Computed values

Calculations on tetragonal HfGeO4 in I4_1/a with DFT (r2SCAN) yield an average linear thermal expansion coefficient at 300 K of 4.7 10⁻⁶/K, a mean coefficient of linear thermal expansion from 300 to 1000 K of 6.0 10⁻⁶/K, a coefficient of thermal expansion at 300 K in the full quasiharmonic approximation of 4.8 10⁻⁶/K, a Gruneisen constant at 300 K of 1.13, a thermal pressure slope αV·KT at 300 K of 3.2 MPa/K and a volumetric expansion from zero-point vibrations relative to the static lattice of 0.62 % of volume.

Calculations on c-BAs with DFT (r2SCAN) yield an average linear thermal expansion coefficient at 300 K of 4.3 10⁻⁶/K, a mean coefficient of linear thermal expansion from 300 to 1000 K of 6.0 10⁻⁶/K, a coefficient of thermal expansion at 300 K in the full quasiharmonic approximation of 4.3 10⁻⁶/K, a Gruneisen constant at 300 K of 0.85, a thermal pressure slope αV·KT at 300 K of 1.8 MPa/K and a volumetric expansion from zero-point vibrations relative to the static lattice of 0.77 % of volume. In experiments on it, the linear thermal expansion coefficient is 3.85 10⁻⁶/K (zinc blende, 298 K, temperature-dependent X-ray diffraction) and the Grüneisen parameter is 0.82 (cubic).